Rh₂ZrSn (I4/mmm); r²SCAN; hull distance 4 meV/atom; crystal binding energy relative to isolated atoms 5.79 eV atom⁻¹; density of states at the Fermi level 0.33 per eV per atom; γ_band 3.16 mJ/(mol K²); crystallographic density Dx 10.2 g/cm³; E_form (SOC) -0.834 eV atom⁻¹
NbP₂ (P1̄); PBEsol+DMFT; Sommerfeld coefficient γ 0.264 mJ/(mol K²)
MoP (P6₃/mmc); PBEsol+DMFT; Sommerfeld coefficient γ 2.288 mJ/(mol K²); vs measured: MoP (P-6m2): Sommerfeld coefficient 2.38 mJ/(mol K²) (from the heat capacity, on a single crystal)
BaCrNiAs2 (I-4m2), at 16 GPa; PBEsol+DMFT; Sommerfeld coefficient γ 21.665 mJ/(mol K²)
Nb₂V₃Fe (R3̄m); r²SCAN; hull distance 0.0 meV/atom; crystal binding energy relative to isolated atoms 5.33 eV atom⁻¹; density of states at the Fermi level 0.82 per eV per atom; γ_band 11.64 mJ/(mol K²); crystallographic density Dx 7.48 g/cm³
Sr₂RhIr (Cm); r²SCAN+rVV10; hull distance 59 meV/atom; crystal binding energy relative to isolated atoms 4.53 eV atom⁻¹; density of states at the Fermi level 0.78 per eV per atom; γ_band 7.32 mJ/(mol K²); crystallographic density Dx 5.98 g/cm³; E_form (SOC) -0.199 eV atom⁻¹
MgO2 (Pa-3); PBEsol; minimum optical phonon frequency ω_min at the Γ point (imaginary modes negative) 216.3 1/cm; isotropically averaged linear thermal expansion coefficient (TEC) at 300 K 8.713 ×10⁻⁶ K⁻¹; thermodynamic Grüneisen parameter γth at 300 K 1.122; Cp at 300 K 54.66 J/(mol K); entropy at 298.15 K 43.20 J/(mol K)
ordered Hf₀.₂Ti₀.₈Mn (P4/mmm); r²SCAN; hull distance 34 meV/atom; crystal binding energy relative to isolated atoms 4.22 eV atom⁻¹; density of states at the Fermi level 0.95 per eV per atom; γ_band 4.46 mJ/(mol K²); crystallographic density Dx 7.13 g/cm³; E_form (SOC) -0.100 eV atom⁻¹
CaMg₃Cu₂ (P6/mmm); r²SCAN; hull distance 59 meV/atom; crystal binding energy relative to isolated atoms 2.57 eV atom⁻¹; density of states at the Fermi level 0.46 per eV per atom; γ_band 6.48 mJ/(mol K²); crystallographic density Dx 3.22 g/cm³
CaMg₃Al₈ (P3m1); r²SCAN; hull distance 7 meV/atom; crystal binding energy relative to isolated atoms 3.09 eV atom⁻¹; density of states at the Fermi level 0.38 per eV per atom; γ_band 10.7 mJ/(mol K²); crystallographic density Dx 2.38 g/cm³
Cu₂SnS₃ (Fdd2); r²SCAN; hull distance 21 meV/atom; crystal binding energy relative to isolated atoms 3.74 eV atom⁻¹; density of states at the Fermi level 0.009 per eV per atom; γ_band 0.12 mJ/(mol K²); crystallographic density Dx 4.74 g/cm³; E_form (SOC) -0.417 eV atom⁻¹; vs measured: Cu2SnS3 (Cc): formation enthalpy -264 kJ/mol (from its formation enthalpy from sulphides); Cu2SnS3 (cubic, F-43m): density 4.69 g/cm³ (X-ray density from lattice parameters)
Co₂Ni₂Cu₃ (Imm2), -0.5% uniaxial strain along [001]; PBEsol+DMFT; Sommerfeld coefficient γ 120.61 mJ/(mol K²)
Mg13Au2 (P-1); r²SCAN; hull distance 54 meV/atom; crystal binding energy relative to isolated atoms 2.12 eV atom⁻¹; density of states at the Fermi level 0.35 per eV per atom; γ_band 12.4 mJ/(mol K²); crystallographic density Dx 3.61 g/cm³; E_form (SOC) -0.187 eV atom⁻¹
fcc Co; r²SCAN; vib. entropy (50 K) 1.0 J/(mol K); vib. entropy (100 K) 6.1 J/(mol K); vib. entropy (200 K) 17.9 J/(mol K); vib. entropy (298 K) 26.6 J/(mol K); vib. entropy (600 K) 43.2 J/(mol K); vib. entropy (1000 K) 55.8 J/(mol K); vs measured: standard entropy 7.34 cal/(mol K) (β, fcc, 298 K)
CsCl-type CoAl; PET-OMAD-S (machine-learned potential); isotropically averaged linear thermal expansion coefficient (TEC) at 300 K 9.573 ×10⁻⁶ K⁻¹; thermodynamic Grüneisen parameter γth at 300 K 1.633; Cp at 300 K 43.46 J/(mol K); entropy at 298.15 K 41.64 J/(mol K); vs measured: standard entropy 54.4 J/(mol K) (cubic, 298 K)
Li8N2Se (I41md); r²SCAN; heat capacity at 50 K and constant volume 25 J/(mol K); heat capacity at 100 K and constant volume 74 J/(mol K); heat capacity at 200 K and constant volume 160 J/(mol K); heat capacity at 298 K and constant volume 207 J/(mol K); heat capacity at 600 K and constant volume 254 J/(mol K); heat capacity at 1000 K and constant volume 266 J/(mol K)